Simulation summary

[r²SCAN] fluorite-type LaH2 (Fm-3m), +3% biaxial strain in the (001) plane: density of states within about 0.2 eV of the Fermi level = 0.315 states/eV per atom, mean Fermi velocity = 5.198 10⁵ m/s, Drude plasma energy (mean over directions) = 3.892 eV, Drude plasma energy (in the basal plane) = 3.791 eV, Drude plasma energy (along c) = 4.085 eV, resistivity times mean free path, ρλ (mean over directions) = 17.66 10⁻¹⁶ Ω m²; vs experimental value: LaH2 (Fm-3m): plasma energy 3.88 eV (film, ellipsometry)
[r2SCAN+rVV10] BaRbP (#194): net moment = 0.00 μB/atom
[GW (G0W0 from r2SCAN)] Mg3Sb2 (#164), start: r²SCAN: calculated band gap = 1.01 eV; vs experimental value: band gap 0.8 eV
[optB88-vdW] rhombohedral Bi, (11-20) face, film thickness 13.7 Å: work function = 4.08 eV; vs experimental value: Bi (R-3m): work function 4.4 eV (average over several experimental determinations)
[r2SCAN, of the electrons alone, at long wavelengths] ScGaC3N6 (#188): refractive index = 2.024, birefringence = 0.758
[r²SCAN] NiZr2As (#11): energy above competing phases = -15 meV/atom
[PET-OMat-S (machine-learned potential)] AlNb (#65): bulk modulus = 147 GPa
[r²SCAN] Mg2K3SbO6 (#12): energy of formation = -2.13 eV/atom
[the Wannier-Mott model (on r2SCAN's masses and permittivity)] Rb2SnGeO3 (R3m): radius of the exciton by the Wannier-Mott model = 14.1 Å, binding energy of the exciton by the Wannier-Mott model = 0.120 eV
[WC] D022 TiAl3 (I4/mmm): density of states within about 0.2 eV of the Fermi level = 0.432 states/eV per atom, mean Fermi velocity = 4.631 10⁵ m/s
[PBEsol] HfTiCN (#123): lowest optical phonon at the zone centre (negative if imaginary) = 226.8 cm⁻¹, resistivity from phonons at 300 K (in the basal plane) = 14.64 μΩ cm, resistivity from phonons at 300 K (along c) = 14.73 μΩ cm, electron-phonon coupling constant λ = 0.482, electrons' mean free path at 300 K = 7.420 nm
[LDA] AlH3 (#167), pressurized to 3 GPa: bulk modulus = 56 GPa; vs experimental value: AlH3 (R-3c): bulk modulus 40 GPa (synchrotron powder XRD under pressure)
[r²SCAN] NbNi2LiO6 (#146): density = 5.27 g/cm³, energy above competing phases = 82 meV/atom, cohesive energy = 5.29 eV/atom
[PBE] Fe2PrB6 (#51): energy of formation = -0.40 eV/atom
[r²SCAN] KNiPS4 (I4/mcm): density = 2.32 g/cm³, energy above competing phases = -12 meV/atom, cohesive energy = 3.69 eV/atom
[PET-OMat-S+D3(BJ) (machine-learned potential)] α-quartz SiO2, (0001)-plane biaxial strain: -2%: energy relative to the unstrained cell = 2.953 meV/atom, mean in-plane stress, positive in tension = -1.934 GPa
[LDA] TlMgLi2 (#225): density of states within about 0.2 eV of the Fermi level = 0.296 states/eV per atom, mean Fermi velocity = 10.07 10⁵ m/s, shear modulus (Hill average) = 22.17 GPa, Young's modulus (Hill average) = 54.79 GPa, elastic constant C11 = 44.85 GPa, elastic constant C12 = 29.43 GPa
[r²SCAN] NaSbBr2F2 (#15): energy of formation = -1.87 eV/atom
[vdW-DF-C09] TaP (#187), fixed MoP cell: density of states within about 0.2 eV of the Fermi level = 0.153 states/eV per atom, mean Fermi velocity = 4.510 10⁵ m/s
[PBE] PbAg3 (#221): bulk modulus = 67 GPa
[the Bethe-Salpeter equation (on r2SCAN's bands, from G0W0's gap)] α-Na2B4O7: calculated photon energy of the first bright exciton (counted from G0W0's gap) = 6.99 eV
[r2SCAN+rVV10] Cs2Rb7Br9 (Amm2): energy of formation = -1.93 eV/atom
[HSE06] HgCuSCl (#51): calculated least direct gap = 2.13 eV
[HSE06] KBiO2 (C2/c): calculated least direct gap = 2.62 eV